DFT-r2SCAN run on Co2Ni3RuP3 (space group Amm2) finished: ΔE_f = -0.48 eV atom⁻¹
PBE0 run on Li3CrF6 (space group Pna2_1, orthorhombic) finished: magnetic moment per atom = 0.00 μB/atom
GW (G0W0@PBE) run on NaCl-type KH finished: theoretical bandgap = 5.89 eV
PET-OMAD-S (machine-learned potential) run on AgMgPdSn (space group F-43m, cubic) finished: G_VRH = 25.24 GPa, isotropic Young's modulus in the Voigt–Reuss–Hill (VRH) scheme = 69.73 GPa, elastic tensor component C11 = 107.5 GPa, elastic tensor component C12 = 92.86 GPa, elastic tensor component C44 = 53.85 GPa, Voigt-Reuss-Hill Poisson ratio ν_VRH = 0.381
DFT-HSE06 run on K2NaScSb2 (space group Ibam, orthorhombic) finished: theoretical minimum direct band gap = 1.68 eV
DFT-r2SCAN run on LiSrAl4O6N (space group P31c, trigonal) finished: mass density = 3.42 g/cm3, cohesive energy per atom = 5.93 eV atom⁻¹
DFT-PBEsol run on rhombohedral BaTiO3 (space group R3m, rhombohedral), at 5 GPa finished: lowest ω_opt(Γ) (< 0 if imaginary) = 130.8 cm^-1
DFT-PBE run on CoAgAl2 (space group Fm-3m, cubic) finished: density of states N(E) averaged over approximately E_F ± 0.2 eV = 0.588 states/eV per atom, mean Fermi velocity ⟨v_F⟩ = 5.174 10⁵ m/s
MACE-MPA-0 (machine-learned potential) run on MoSi2-type Ti2Pd (space group I4/mmm, tetragonal), -0.75% biaxial strain in the (001) plane finished: lowest ω_opt(Γ) (< 0 if imaginary) = 151.0 cm^-1
PBEsol+D3 run on Ga2AlN3 (space group I-4m2) finished: direction-averaged hole mass m_h (harmonic mean) = 0.459 m_0
DFT-PBE run on Sc2Nb2BC (space group Cm, monoclinic), C-site S (next to 4 Nb and 2 Sc), 1 in 4 finished: substitution energy = -1.15 eV
DFT-r2SCAN run on Ag (space group Fm-3m, cubic) finished: density of states N(E) averaged over approximately E_F ± 0.2 eV = 0.257 states/eV per atom, mean Fermi velocity ⟨v_F⟩ = 14.73 10⁵ m/s, G_VRH = 29.55 GPa, isotropic Young's modulus in the Voigt–Reuss–Hill (VRH) scheme = 80.94 GPa, elastic tensor component C11 = 124.2 GPa, elastic tensor component C12 = 92.91 GPa [experimental value: shear modulus = 29.5 GPa, Young's modulus = 83 GPa (bulk reference value), C11 = 122.2 GPa (fcc, single crystal, 298 K, adiabatic), C12 = 93.67 GPa (300 K, adiabatic)]